With PET-OMat-S (machine-learned potential), we obtain for KLiO (001) in Cmce (12.8 Å thick) a surface energy σ of 0.73 J/m^2.

With GW (G0W0 from r2SCAN), we obtain for TaMo2O6 in P4_2nm a Z(VBM) of 0.67 and a Z_CBM of 0.68.

With DFT (r2SCAN), we obtain for La5Sn3N in P6_3/mcm an ε2 at 3 eV excluding the intraband (Drude) term of 9.6 and an ε2 at 5 eV excluding the intraband (Drude) term of 10.

With DFT (r2SCAN), we obtain for WCo in Pmma an atomic volume of 12.8 Å^3/atom.

Calculations on Cmcm Hf3AlN(010) on F-43m GaN(110) with r2SCAN+rVV10 with HSE06 band edges (remark: this method failed a lab check: a barrier's change between two metals on one substrate) yield a Schottky barrier height for electrons of 0.54 eV and a Schottky barrier height for holes of 2.46 eV.

With DFT (r2SCAN), we obtain for Mo3Al4Ge2 in C2 a shortest Mo–Ge bond length of 2.60 Å, a shortest Mo–Al bond length of 2.61 Å, an Al–Al nearest-neighbor distance of 2.62 Å and a shortest Al–Ge bond length of 2.62 Å.

With r2SCAN+rVV10, we obtain for Ta32Se5S8 in Imm2 an elongation of the Wulff shape of 1.19, a flatness of the Wulff construction of 2.5, an area fraction of the dominant facet family in the Wulff shape of 61 %, a weighted surface energy γ̄ (Wulff shape) of 1.29 J/m^2, a formation energy of a 5-nanometer particle of -0.304 eV per atom and a degree of sphericity of the equilibrium crystal habit of 0.77.

With r2SCAN+rVV10 with HSE06 band edges, we obtain for a Mg-on-Cu substitution in CuIn3P2Te2 in P-4m2 a (+1/0) CTL above the VBM of 0.80 eV and a (+1/0) CTL below the CBM of 0.01 eV.

Calculations on V3Te4 in R-3 with DFT (PBEsol) yield an atomic volume of 23.0 Å^3/atom. Experiment gives V3Te4 (C2/m) a volume of 22.29 Å³/atom (diffraction).

With r2SCAN+U+rVV10, we obtain for CoTa2F12 in P-1 a K0 of 25 GPa.

Calculations on C21H44LiN3Si2 in P1 with r2SCAN+rVV10 shifted to the HSE06 gap yield a lowest photon energy with direct absorption coefficient α_dir ≥ 1 μm⁻¹ of 4.83 eV, a calculated onset–gap separation (E_onset − E_gap) of 0.07 eV, a lowest photon energy with direct absorption coefficient α_dir ≥ 10 μm⁻¹ of 7.36 eV, a 589 nm absorption coefficient due to k-conserving transitions of 0.00 per μm and a photovoltaic efficiency limit of a 0.5 μm film from direct optical transitions of 0.0 %.

Calculations on Ge substituting for Al (next to 2 P and 2 Sb) in Ga4Al2P3Sb3 in Cm (1 in 6) with hybrid DFT (HSE06) yield a calculated max. energy gap near EF of 0.271 eV and a calculated ε(lowest unoccupied) − ε(highest occupied) of 0.000 eV.

With r2SCAN + spin-orbit coupling, we obtain for KBiO2 in C2/c a valence-band spin splitting Δv of 0.00 meV, a linear spin-splitting coefficient for holes of 0.00 eV Å, a spin splitting ΔCB of 0.00 meV and a k-linear conduction-band spin-splitting coefficient of 0.00 eV Å.

Calculations on a random alloy of Y0.1In0.9TaO4 in P2/c with hybrid DFT (HSE06) yield a calculated E_gap with SO coupling of 5.32 eV and a calculated direct band gap of 5.61 eV.

With r2SCAN+U+rVV10, we obtain for Cs2FeI4 in P2_1/m a Vzz(Fe) of 19.0 ×10²¹ V/m² and an electric field gradient asymmetry η at the iron nucleus of 0.03.

With DFT (PBEsol), we obtain for CaZrIr2Al in I-4m2 (remark: without LO-TO splitting) a highest phonon wavenumber at q = 0 (without LO–TO splitting) of 320 1/cm.